Simulation summary

ZrBi3Ag3Se8 (No. 166) by hybrid DFT (HSE06) → electronic dielectric constant 14.9, RI 3.86, birefringence 0.763, electronic zero-frequency reflectivity R(0) 0.347, α_e 75.2 Å³ per formula unit
MgSeO3 (Pnma) by hybrid DFT (HSE06) → electronic dielectric constant 3.41, RI 1.85, birefringence 0.143, electronic zero-frequency reflectivity R(0) 0.088, α_e 6.05 Å³ per formula unit
SnS2C2N2 (No. 2) by r²SCAN and r²SCAN+rVV10 → electronic dielectric constant 4.59, ionic permittivity 10.2, RI 2.14, birefringence 0.594, electronic zero-frequency reflectivity R(0) 0.132, α_e 17.7 Å³ per formula unit
ErLiSe2 (No. 166) by DFT (r2SCAN) → electronic dielectric constant 6.03, ionic permittivity 12.6, RI 2.45, birefringence 0.227, electronic zero-frequency reflectivity R(0) 0.177, α_e 13.5 Å³ per formula unit
V4MgO8 (No. 6) by r²SCAN+U and HSE06 → electronic dielectric constant 5.79, ionic permittivity 20.8, RI 2.41, birefringence 0.449, electronic zero-frequency reflectivity R(0) 0.170, α_e 20.2 Å³ per formula unit
TbCrO4 (I41/amd) by HSE06, on the structure from r²SCAN+U → electronic dielectric constant 4.07
beta-WCl6 by r²SCAN and r²SCAN+rVV10 → electronic dielectric constant 4.55, ionic permittivity 2.39, RI 2.13, birefringence 0.154, electronic zero-frequency reflectivity R(0) 0.131, α_e 22.8 Å³ per formula unit
NiLaTeO6 (No. 5) by r²SCAN+U and HSE06 → electronic dielectric constant 4.24, ionic permittivity 11.0, RI 2.06, birefringence 0.262, electronic zero-frequency reflectivity R(0) 0.120, α_e 14.7 Å³ per formula unit
ZnCdSe2 (No. 122) by hybrid DFT (HSE06) → electronic dielectric constant 6.09, RI 2.47, birefringence 0.023, electronic zero-frequency reflectivity R(0) 0.179, α_e 15.1 Å³ per formula unit
Sr2SeO5 (No. 107) by DFT (r2SCAN) → electronic dielectric constant 3.11, ionic permittivity 11.2, RI 1.76, birefringence 0.074, electronic zero-frequency reflectivity R(0) 0.076, α_e 11.7 Å³ per formula unit
Zn2BaO3 (No. 71) by DFT (r2SCAN) → electronic dielectric constant 4.37, ionic permittivity 20.1, RI 2.09, birefringence 0.008, electronic zero-frequency reflectivity R(0) 0.124, α_e 10.1 Å³ per formula unit
GaBe2CuTe4 (No. 121) by hybrid DFT (HSE06) → electronic dielectric constant 8.00, RI 2.83, birefringence 0.004, electronic zero-frequency reflectivity R(0) 0.228, α_e 32.9 Å³ per formula unit
Na2AgAs (Cmcm) by hybrid DFT (HSE06) → electronic dielectric constant 8.99, RI 3.00, birefringence 0.792, electronic zero-frequency reflectivity R(0) 0.250, α_e 15.8 Å³ per formula unit
AgNbP2O8 (No. 12) by hybrid DFT (HSE06) → electronic dielectric constant 3.06, RI 1.75, birefringence 0.100, electronic zero-frequency reflectivity R(0) 0.074, α_e 17.6 Å³ per formula unit
MoHfO4 (No. 12) by hybrid DFT (HSE06) → electronic dielectric constant 5.34, RI 2.31, birefringence 0.417, electronic zero-frequency reflectivity R(0) 0.157, α_e 10.3 Å³ per formula unit
MnFeP2O8 (No. 11) by r²SCAN+U and HSE06 → electronic dielectric constant 3.59, ionic permittivity 6.16, RI 1.90, birefringence 0.124, electronic zero-frequency reflectivity R(0) 0.096, α_e 15.1 Å³ per formula unit
PtNiLa2O6 (No. 14) by hybrid DFT (HSE06) → electronic dielectric constant 5.34, RI 2.31, birefringence 0.028, electronic zero-frequency reflectivity R(0) 0.157, α_e 17.6 Å³ per formula unit
SnZnCa2F8 (No. 10) by DFT (r2SCAN) (remark: has imaginary modes) → electronic dielectric constant 2.69, RI 1.64, birefringence 0.035, electronic zero-frequency reflectivity R(0) 0.059, α_e 13.9 Å³ per formula unit, ω_LO,max 451 cm-1
CsCdBr3 (P63/mmc) by hybrid DFT (HSE06) → electronic dielectric constant 3.26, RI 1.80, birefringence 0.041, electronic zero-frequency reflectivity R(0) 0.082, α_e 17.2 Å³ per formula unit [experiment: refractive index 1.76 (at 1000 nm, quoted in a review table)]
Sr3VSi2O8 (P-3m1) by hybrid DFT (HSE06) → electronic dielectric constant 3.18, RI 1.78, birefringence 0.029, electronic zero-frequency reflectivity R(0) 0.079, α_e 18.2 Å³ per formula unit
CuAlSnSe4 (I-4) by hybrid DFT (HSE06) → electronic dielectric constant 7.25, RI 2.69, birefringence 0.063, electronic zero-frequency reflectivity R(0) 0.210, α_e 27.7 Å³ per formula unit
Na3OsO4(OH)2 (P21/m) by hybrid DFT (HSE06) → electronic dielectric constant 2.98, RI 1.73, birefringence 0.097, electronic zero-frequency reflectivity R(0) 0.071, α_e 13.0 Å³ per formula unit
molybdenite (MoS2) (No. 194) by r²SCAN and r²SCAN+rVV10 → electronic dielectric constant 11.7, ionic permittivity 0.09, RI 3.42, birefringence 1.431, electronic zero-frequency reflectivity R(0) 0.300, α_e 10.1 Å³ per formula unit [experiment: electronic permittivity 6.2 (single crystal, along c, oscillator fit to polarized infrared reflectance), refractive index 4.7 (molybdenite, at 589.3 nm), size of the birefringence 1.34 (layered, uniaxial, at 1550 nm, optically negative, spectroscopic ellipsometry)]
CsAl(NH2)4 (P4/n) by r²SCAN and r²SCAN+rVV10 → electronic dielectric constant 2.81, ionic permittivity 5.94, RI 1.68, birefringence 0.036, electronic zero-frequency reflectivity R(0) 0.064, α_e 12.8 Å³ per formula unit
InMg2CuS4 (No. 121) by hybrid DFT (HSE06) → electronic dielectric constant 4.95, RI 2.22, birefringence 0.069, electronic zero-frequency reflectivity R(0) 0.144, α_e 23.8 Å³ per formula unit
C10H24BrN2NaO5 (No. 5) by hybrid DFT (HSE06) → electronic dielectric constant 2.45, RI 1.57, birefringence 0.041, electronic zero-frequency reflectivity R(0) 0.049, α_e 28.1 Å³ per formula unit
Lu2Ba2O5 (No. 46) by DFT (r2SCAN) → electronic dielectric constant 3.79, min ω_opt(Γ) 71 cm-1, wavenumber of the highest vibrational mode at the Brillouin zone center with TO–LO splitting 657 cm-1
BiAsN (No. 12) by r²SCAN+rVV10 shifted to the HSE06 gap (remark: The value of refractive_index_at_long_wavelengths lies beyond what a crystal can have, so it's doubtful; The value of electronic_permittivity lies beyond what a crystal can have, so it's doubtful) → electronic dielectric constant 101, Δn (long-wavelength limit) 9.271, birefringence at a wavelength of 589 nm 1.391, direct-transition absorption onset at α = 1 × 10⁴ cm⁻¹ 0.36 eV, computed absorption threshold measured from the band-gap energy 0.04 eV
trigonal K2GeF6 by DFT (r2SCAN) → electronic dielectric constant 2.03, ionic permittivity 4.26, RI 1.42, birefringence 0.012, electronic zero-frequency reflectivity R(0) 0.031, α_e 7.66 Å³ per formula unit [experiment: refractive index 1.383 (single crystal, at 589 nm, in the basal plane)]
SnFeLaCaO6 (No. 7) by r²SCAN+U and HSE06 → electronic dielectric constant 4.42, ionic permittivity 18.5, RI 2.10, birefringence 0.016, electronic zero-frequency reflectivity R(0) 0.126, α_e 15.8 Å³ per formula unit
Ge3O4 (No. 135) by hybrid DFT (HSE06) → electronic dielectric constant 4.63, RI 2.15, birefringence 0.049, electronic zero-frequency reflectivity R(0) 0.134, α_e 11.9 Å³ per formula unit
ZnK2Si2O6 (No. 20) by DFT (r2SCAN) → electronic dielectric constant 2.55, ionic permittivity 4.92, RI 1.60, birefringence 0.017, electronic zero-frequency reflectivity R(0) 0.053, α_e 12.8 Å³ per formula unit